DFT results

We ran r²SCAN on cubic AuPtScY (space group F4̄3m) and found that its absorption of a small sphere in water (400 to 700 nm) is 30 μm²/μm³ and its absorption of a small sphere in water (700 to 1350 nm) is 7.2 μm²/μm³.
We ran r2SCAN+rVV10 shifted to the HSE06 gap on monoclinic K₃PmS₆Y₂ (space group C2/m) (remark: 4f levels left out) and found that its onset of direct absorption at 1 per μm is 3.86 eV, its calculated onset above band gap is 0.63 eV, its onset of direct absorption at 10 per μm is 3.95 eV, its direct absorption at 589 nm is 0.00 per μm and its efficiency of an ideal solar cell 0.5 μm thick by direct absorption is 0.2 %.
We ran PET-OMat-S+D3(BJ) (machine-learned potential) on orthorhombic F₃Sb (space group Ama2) and found that its volume is 16.1 Å³/atom. In experiments on F3Sb (Ama2), the volume is 16.76 Å³/atom (diffraction).
When Co3Ni4 (space group I4/mmm) is calculated with r²SCAN, the permittivity at 633 nm (ε1) is -10 and the permittivity at 633 nm (ε2) is 22.
When the (201) surface of monoclinic As₂FeMn (space group C2/m) is calculated with r²SCAN, the surface energy is 0.67 J/m2.
When Y2Fe2In (space group Cmmm) (+1.6% biaxial strain in the (010) plane, other dimensions held) is calculated with r²SCAN, the mean distance to the nearest neighbour is 2.584 Å, the shortest distance from Fe to its first shell of neighbours is 2.115 Å and the longest distance from Fe to its first shell of neighbours is 2.115 Å.
We ran r2SCAN with HSE06 band edges on Li_Zn in tetragonal Cu₂Se₄SnZn (space group I4̄2m) and found that its transition level above valence band (0/-1) is 0.05 eV and its transition level below conduction band (0/-1) is 0.56 eV.
When orthorhombic MnSe₃U (space group Cmcm) is calculated with r²SCAN, the nearest neighbours (Mn–Se) is 2.58 Å and the nearest neighbours (U–Se) is 2.86 Å.
When triclinic Cu₅NO₅ (space group P1̄) is calculated with r2SCAN+U+rVV10, the formation energy is -0.65 eV/atom.
When monoclinic CuSbSe₃Sr (space group P2₁/m) is calculated with r2SCAN+rVV10, the bulk over shear modulus is 1.86, the longitudinal sound speed is 3.87 km/s, the transverse sound speed is 2.16 km/s, the mean sound speed is 2.41 km/s, the Debye temperature is 244 K and the minimum lattice thermal conductivity is 0.53 W/(m K).
When orthorhombic Ba₅P₄ (space group Pnma) is calculated with r2SCAN+rVV10, the mean Bader basin volume (Ba) is 28.6 Å³ and the mean Bader basin volume (P) is 36.8 Å³.
We ran r2SCAN+rVV10 on monoclinic SbSeTe (space group C2/m) (calculated at 300 K) and found that its median speed (heat carriers along the worst direction) is 1.2 km/s and its median lifetime (heat carriers along the worst direction) is 14 ps.
We ran HSE06 on Na2SnTeO6 (space group P21/c) and found that its calculated band gap is 3.00 eV.
When monoclinic Ni₆PdPt₃ (space group P2₁/m) is calculated with r²SCAN, the volume is 12.7 Å³/atom.
When the (110) surface of Sr2Ta2O7 (space group Cmcm) (ending in SrO over O, from the bulk band edges) is calculated with HSE06, the surface electron affinity is 1.75 eV.
We ran r²SCAN on La2IrAgZn (space group P21/m) and found that its mean Bader charge (La) is 1.36 e, its mean Bader charge (Ir) is -1.56 e, its mean Bader charge (Ag) is -1.06 e and its mean Bader charge (Zn) is -0.09 e.